Computed values

In experiments on FeCl2 (R-3m), the ordered moment is 4.5 μB (CdCl2 type, for Fe, extrapolated to 0 K). When CdCl2-type FeCl$_2$ is calculated with hybrid DFT (HSE06), the m$_{spin}$(Fe) is 3.62 μ_B. When gillespite I (BaFeSi$_4$O$_{10}$) is calculated with BLYP, the m$_{spin}$(Fe) is 3.33 μ_B. As measured, Fe2Mo3O8 (P63mc) has an ordered moment of 4.61 μB (hexagonal polar, for Fe, 1.7 K, neutron powder diffraction). When Fe2Mo3O8 [P63mc] is calculated with DFT (r2SCAN), the m$_{spin}$(Fe) is 3.54 μ_B and the m$_{spin}$(Mo) is 0.09 μ_B.